DFT results

K3InSbAs (Pmc21)
functional: HSE06 with spin-orbit coupling
HSE06 valence-band-edge Rashba constant: 0.07 eV Å
overall proportion of CBM spin polarization along one axis from HSE06: 98 %
E$_g$^dir − E$_g$ (HSE06+SOC): 0.00 eV
overall proportion of VBM spin polarization along one axis from HSE06: 63 %
valley splitting at the valence band maximum (HSE06): 0.000 meV

Li2ClF (P4/mmm)
functional: PBEsol
remark: doubtful: the cell and its end members may not have kept one structure
LiF–LiCl mixing energy (Fm-3m endmembers as reference): 174.8 meV/atom

BaCrH$_3$ (Pm-3m)
functional: r2SCAN
mean atomic volume: 13.7 Å³ per atom

RbN$_3$ (P4/mmm), under biaxial strain of -1.5% in the (100) plane
functional: PBEsol
remark: without LO-TO splitting
highest-frequency Γ mode without LO–TO splitting: 2161 cm⁻¹
experimental value: unstrained RbN3 (I4/mcm): highest zone-centre phonon = 2008 cm⁻¹ (infrared)

Nb$_2$Mo$_2$O$_{11}$ (C2/m)
functional: r²SCAN+rVV10
E$_f$: -2.45 eV atom⁻¹

KRa$_2$LaO$_4$ (Cmmm)
functional: r2SCAN
remark: without LO-TO splitting
highest-frequency Γ mode without LO–TO splitting: 411 cm⁻¹

GeSe$_2$ (Pna2$_1$)
functional: r²SCAN+D4
net magnetic moment μ: 0.00 μB per atom

TlPbBi (P3m1)
functional: r²SCAN+rVV10
calculated density: 11.18 g/cm3
atomisation energy per atom: 2.60 eV atom⁻¹
DOS at the Fermi level: 0.465 per eV per atom